When V12SnGe3 (Pmmm, orthorhombic) is calculated with r²SCAN, the volume is 13.7 Å³ per atom.
We ran r2SCAN+U on Na4LiV3O8 (C2/m) and found that its energy above hull is 55 meV/atom and its density is 3.89 g/cm³.
We ran r²SCAN on PbYb2AlF9 (P-1, triclinic) and found that its magnetic moment is 0.05 μB per atom.
When BaSrPbCl6 (P-31c, trigonal) is calculated with r2SCAN+rVV10, the quadrupole coupling size (Cl) is 8.50 MHz and the highest NQR line (Cl) is 4.90 MHz.
We ran r2SCAN+rVV10 on Ca3Pd4Bi8 (Pbam) and found that its interband ε2 (0.5 eV) is 83, its interband ε2 (0.75 eV) is 53, its interband ε2 (1 eV) is 38, its interband ε2 (1.25 eV) is 34, its interband ε2 (1.5 eV) is 28 and its interband ε2 (2 eV) is 18.
When Cs3Ag2InF9 (P-3m1) is calculated with r²SCAN, the plasma frequency is 0.76 eV, the rms Fermi velocity is 1.51 ×10⁵ m/s, the resistivity times mean free path is 139 ×10⁻¹⁶ Ω m², the lowest plasma frequency is 0.52 eV, the highest plasma frequency is 0.85 eV and the resistivity times mean free path along best axis is 115 ×10⁻¹⁶ Ω m².
We ran PET-OMAD-S (machine-learned potential) on Cs2Al2P2S (C2/m) and found that its volume is 27.1 Å³ per atom.
When GaVF6 (R-3, rhombohedral) is calculated with r2SCAN+U, the elastic constant (C15) is -3.9 GPa.
We ran HSE06 on Zr3B4 (Immm, orthorhombic) and found that its lowest optical phonon at the zone centre (negative if imaginary) is 201.2 cm⁻¹.
When TiPdAu (Cmme, orthorhombic) (2 + 2 superlattice) is calculated with optPBE-vdW, the density of states within about 0.4 eV of the Fermi level is 0.579 states/eV per atom.
We ran BLYP on Ba2TeH2 (P-3m1) (at 8 GPa) and found that its lowest optical phonon at the zone centre (negative if imaginary) is 79.40 cm⁻¹, its mean electronic relative permittivity is 5.220 and its long-wavelength refractive index (mean over directions) is 2.285.
When the (010) surface of CuNi3O4 (Cmmm, orthorhombic) (outermost layer CuNiO2, subsurface O, from the bulk band edges) is calculated with r2SCAN+U, the surface ionization energy is 4.12 eV.
When Cr2WSe5 (C2/m, monoclinic) is calculated with r2SCAN+rVV10, the formation energy is -0.64 eV per atom.
When RhPdPt6 (P4/mmm, tetragonal) is calculated with r²SCAN, the site moments (Rh) is 1.19 μB and the site moments (Pd) is 0.31 μB.
We ran r²SCAN on Pd4AuTe (Cmmm, orthorhombic) and found that its elastic constant (C11) is 227 GPa, its elastic constant (C12) is 139 GPa, its elastic constant (C13) is 73.6 GPa, its elastic constant (C22) is 212 GPa, its elastic constant (C23) is 138 GPa and its elastic constant (C33) is 225 GPa.
We ran r²SCAN on the Si0.5Ge0.5/Si(111) heterostructure with an interfacial Ge or Si atom replaced by Tl (1.95×10¹⁴ per cm²) (remark: the alloy is an ordered stand-in) and found that its energy relative to the main interface site (in place of Si, in the interior of Si) is 0.20 eV, its energy relative to the main interface site (in place of Si, in the sixth atomic layer of Si) is 0.19 eV, its energy relative to the main interface site (in place of Si, in the third atomic layer of Si) is 0.18 eV, its energy relative to the main interface site (in place of Si, in the first atomic layer of Si) is 0.13 eV, its energy relative to the main interface site (in place of Ge, in the first atomic layer of Si0.5Ge0.5) is 0.04 eV and its energy relative to the main interface site (in place of Si, in the first atomic layer of Si0.5Ge0.5) is 0.03 eV.
As measured, Zn3As2 (I41/acd) has a band gap of 1.0 eV. We ran HSE06 on Zn3As2 (P4_2/nmc, tetragonal) and found that its theoretical band gap is 0.58 eV.
When SrIr6SiSb3 (P-6m2, hexagonal) is calculated with r²SCAN, the resistivity times mean free path along worst axis is 26.5 ×10⁻¹⁶ Ω m².
When CaSc2HfO6 (R3, rhombohedral) is calculated with HSE06, the theoretical band gap is 6.34 eV.
We ran HSE06 on RhGeF6 (P-1) and found that its sizes of the largest moments within atomic spheres (Rh) is 0.72 μB.
When Sr2YCu2CoO7 (Fmmm, orthorhombic) is calculated with r2SCAN+U, the magnetic moment is 0.31 μB per atom.
We ran r²SCAN on La2CoCu (Amm2, orthorhombic) and found that its quadrupole coupling size (Cu) is 30.6 MHz and its highest NQR line (Cu) is 16.2 MHz.
When La3Cu4Sn2Ge2 (Immm, orthorhombic) is calculated with r²SCAN, the field gradient Vzz (Cu) is -2.08 ×10²¹ V/m², the field gradient's asymmetry (Cu) is 0.49, the quadrupole coupling size (Cu) is 11.1 MHz, the highest NQR line (Cu) is 5.74 MHz, the field gradient Vzz (Sn) is -10.7 ×10²¹ V/m² and the field gradient's asymmetry (Sn) is 0.90.
We ran r²SCAN on Na4Np3PuS8 (R-3m) and found that its sizes of spin moments (with spin-orbit coupling, Np) is 3.51 μB, its sizes of spin moments (with spin-orbit coupling, Pu) is 4.62 μB and its net spin moment (with spin-orbit coupling) is 16.48 μB per formula unit.
When NaBiSe2 (R-3m) is calculated with r²SCAN, the volume is 26.9 Å³ per atom.
When SrBi3O4Cl3 (I4mm, tetragonal) is calculated with HSE06, the theoretical least direct gap is 2.20 eV, the theoretical band gap with spin-orbit coupling is 1.55 eV and the theoretical least direct gap with spin-orbit coupling is 1.95 eV.
When wurtz-stannite AgCd2GaS4 is calculated with r²SCAN, the electron effective mass is 0.17 electron masses.
When Ti0.6La0.4O1.8 on a GaN substrate is calculated with dielectric-dependent PBE0 (remark: a learned potential made the glass), the theoretical insulator gap is 5.032 eV.
When Tm6Ni2Ga (Immm, orthorhombic) is calculated with r²SCAN, the permittivity at 633 nm (ε1) is -3.4 and the permittivity at 633 nm (ε2) is 21.
When RbTlSc2S4 (P-6m2, hexagonal) is calculated with r²SCAN, the elastic constant C33 is 106.0 GPa, the elastic constant C44 is 28.74 GPa, the Poisson's ratio (Hill average) is 0.254, the longitudinal speed of sound in a polycrystal is 4.662 km/s, the transverse speed of sound in a polycrystal is 2.676 km/s and the elastic Debye temperature is 307.7 K.
When BaNi4Si12 (Im-3, cubic) is calculated with r²SCAN, the states at the Fermi level is 0.37 per eV per atom.
When Li2PaPuCl8 (P-1, triclinic) is calculated with r2SCAN+U, the spin polarisation of current is 100 %.